Computed values

1. monoclinic AlBN2 (Pm, monoclinic), (100) plane strained biaxially by +3.6%: LMBJ calculated energy band gap 2.7 eV
2. cubic Cu5FeO8 (F-43m, cubic): r²SCAN+U calculated energy band gap 0.1 eV
3. triclinic manganese(III) bromide (P-1, triclinic): HSE calculated energy band gap 1.4 eV
4. orthorhombic CGa4O4 (Cmc2_1, orthorhombic): HSE calculated energy band gap 4.2 eV
5. hexagonal CrNbSi (P-62m, hexagonal): r²SCAN calculated energy band gap 0.0 eV
6. orthorhombic BeCd2Te3 (Cmc2_1, orthorhombic), keeping the BeHg2Te3 lattice: GGA-PBEsol calculated energy band gap 1.4 eV
7. C15 Bi2Rb: r²SCAN+rVV10 calculated energy band gap 0.0 eV [measured: band gap = 0 eV (a metal, no gap)]
8. triclinic C20H14N4 (P-1, triclinic), under 3 GPa: GW (G0W0@r²SCAN) calculated energy band gap 3.4 eV
9. tetragonal Hf4N4Zr (I4/m, tetragonal): HSE calculated energy band gap 0.0 eV
10. rhombohedral Cr2NiO8Sr (R-3, rhombohedral): HSE calculated energy band gap 3.6 eV
11. monoclinic C8H18N2S4 (C2/m, monoclinic): HSE12s calculated energy band gap 2.9 eV
12. tetragonal CuGe4Ir (I4/mcm, tetragonal): r²SCAN calculated energy band gap 0.0 eV